Simulation summary

Task: estimate the r²SCAN result for Ba2AlNbO6 [Fm-3m].
Answer: cell volume per atom 12.7 Å3/atom

Q: What does GGA-PBEsol give for CrRu4Ga3 [I4/mmm]?
A: The crystallographic density D_x is 10.51 g/cm3 and the N(E_F) is 1.03 per eV per atom.

Q: What does G₀W₀@r²SCAN give for HfNb3O6 [R-3] (start: r²SCAN)?
A: The minimum direct G0W0 band gap (r2SCAN starting point) is 2.29 eV and the E_g,dir − E_g (G0W0 on r2SCAN) is 0.20 eV.

Q: What does r²SCAN give for ordered YCoSi0.5Ge0.5 [Imma]?
A: The crystallographic density D_x is 6.181 g/cm3, the mean nearest-neighbour distance is 2.529 Å, the unit-cell edge length a is 5.579 Å, the b lattice parameter is 5.584 Å, the length of lattice vector c is 13.67 Å and the mean bond length at the Si site for 4-fold coordination is 2.324 Å.

Task: estimate the r²SCAN+rVV10 result for LiBrO3 [P21].
Answer: average net Bader charge per Li atom 0.91 e, average net Bader charge per Br atom 2.17 e and average net Bader charge per O atom -1.03 e

Q: What does HSE give for Cu3Au3As2 [Fmmm] (remark: doubtful: it includes the strain energy of another functional's geometry)?
A: The E_mix (ref. Cu3As and Au3As, both Pm-3m) is -6.509 meV per atom.

Task: estimate the HSE06 + spin-orbit coupling result for holes in Nb2Ru3Sn2 [R3m].
Answer: Seebeck coefficient S at T = 300 K and doping concentration 1e+18 cm⁻³ 547 μV K⁻¹, Seebeck coefficient S at T = 300 K and doping concentration 1e+19 cm⁻³ 355 μV K⁻¹, Seebeck coefficient S at T = 300 K and doping concentration 1e+20 cm⁻³ 192 μV K⁻¹ and Seebeck coefficient S at T = 300 K and doping concentration 1e+21 cm⁻³ 52 μV K⁻¹

Task: estimate the r²SCAN+rVV10 result for MgSc2I6 [C2/m].
Answer: energy above the convex hull 1 meV per atom, E_coh per atom 3.39 eV atom⁻¹, crystallographic density D_x 4.79 g/cm3 and SOC-corrected formation energy -1.264 eV atom⁻¹

Q: What does r²SCAN+U give for Na2MnO3 [C2/m]?
A: The largest atom-resolved magnetic moment is 2.68 μ_B, the volume magnetization μ_0M is 0.00 T and the ferromagnetic stabilization energy relative to the lowest competing magnetic order is -10 meV per magnetic atom.

Task: estimate the r²SCAN result for FeNi4Rh [P6/mmm].
Answer: Im ε_inter at ħω = 0.5 eV 107, Im ε_inter at ħω = 0.75 eV 45, Im ε_inter at ħω = 1 eV 44, Im ε_inter at ħω = 1.25 eV 53, Im ε_inter at ħω = 1.5 eV 51 and Im ε_inter at ħω = 2 eV 30

Q: What does r²SCAN+rVV10 give for ordered K0.5Li0.5NpTe2 [Cmcm]?
A: The distance between the nearest lithium and tellurium atoms is 2.71 Å, the distance between the nearest neptunium and tellurium atoms is 3.15 Å and the distance between the nearest potassium and tellurium atoms is 3.47 Å.

Task: estimate the r²SCAN+D4 result for C4H6O3N2 [P212121].
Answer: bulk modulus 14 GPa

Task: estimate the HSE06 + spin-orbit coupling result for free carriers (electrons) in HfZrTiNi3PdAs4 [Pm].
Answer: Seebeck coefficient S at T = 900 K and doping concentration 1e+18 cm⁻³ -13 μV K⁻¹, Seebeck coefficient S at T = 900 K and doping concentration 1e+19 cm⁻³ -14 μV K⁻¹, Seebeck coefficient S at T = 900 K and doping concentration 1e+20 cm⁻³ -23 μV K⁻¹ and Seebeck coefficient S at T = 900 K and doping concentration 1e+21 cm⁻³ -73 μV K⁻¹

Q: What does r²SCAN give for Sr2RhPtIn4 [Amm2]?
A: The plasma energy is 4.27 eV, the rms band velocity at the Fermi level is 6.38 ×10⁵ m/s, the ρ·λ is 17.8 ×10⁻¹⁶ Ω m², the lowest plasma frequency ω_p is 3.45 eV, the largest intraband plasma frequency is 4.83 eV and the product of bulk resistivity and mean free path (ρ_0λ) along the optimal axis is 14.3 ×10⁻¹⁶ Ω m².

Task: estimate the HSE result for Rb3KF6 [C2/m].
Answer: theoretical energy gap 2.96 eV

Q: What does r²SCAN give for YTiF7 [P21/c]?
A: The B/G is 1.50, the longitudinal elastic wave velocity (v_l) is 5.45 km/s, the transverse sound velocity is 3.24 km/s, the Debye-averaged speed of sound is 3.59 km/s, the θ_Debye is 446 K and the κ_L,min is 1.2 W/m·K.

Q: What does r²SCAN+U give for Co2InSnO6 [R3]?
A: The average net Bader charge per Co atom is 1.46 e, the average net Bader charge per In atom is 1.98 e, the average net Bader charge per Sn atom is 2.54 e and the average net Bader charge per O atom is -1.24 e.

Task: estimate the r²SCAN result for Sr3Ga2Si4 [C2/m].
Answer: average net Bader charge per Sr atom 1.34 e, average net Bader charge per Ga atom -0.05 e and average net Bader charge per Si atom -0.98 e

Q: What does r²SCAN give for Si3Ge2C3 [C2]?
A: The crystallographic density D_x is 4.170 g/cm3, the mean nearest-neighbour distance is 1.984 Å, the unit-cell edge length a is 10.47 Å, the b lattice parameter is 4.741 Å, the length of lattice vector c is 4.743 Å and the conventional unit-cell parameter β is 116.0 degrees.

Q: What does r²SCAN give for spinel magnesium thioaluminate?
A: The cell volume per atom is 18.9 Å3/atom.
Measurements on MgAl2S4 (Pnma) find a volume of 19.10 Å³/atom (diffraction).

Task: estimate the r²SCAN result for Sc4Ni2PdZn [R-3m].
Answer: cell volume per atom 16.9 Å3/atom

Task: estimate the r²SCAN+rVV10 with HSE06 band edges result for N on Te's site in Ca5MgTe6 [C2/m] (site 4i at 0.26 0 0.74, in the growth that favours it most).
Answer: E_form (E_F at midgap) 2.75 eV

Task: estimate the r²SCAN+rVV10 with HSE06 band edges result for a substitutional Sr impurity at the Ag site in AgCuInGaTe4 [I-4].
Answer: E(1+/0) - E_VBM 1.10 eV and donor ionization energy (1+/0) 0.01 eV

Task: estimate the r²SCAN result for YScAl2 [Fm-3m].
Answer: Y 4d orbital occupancy per atom 2.5, occupied Y 4d band centre relative to E_F -2.36 eV, Sc 3d orbital occupancy per atom 1.8, occupied Sc 3d band centre relative to E_F -1.70 eV, Al 3p orbital occupancy per atom 2.2 and occupied Al 3p band centre relative to E_F -2.49 eV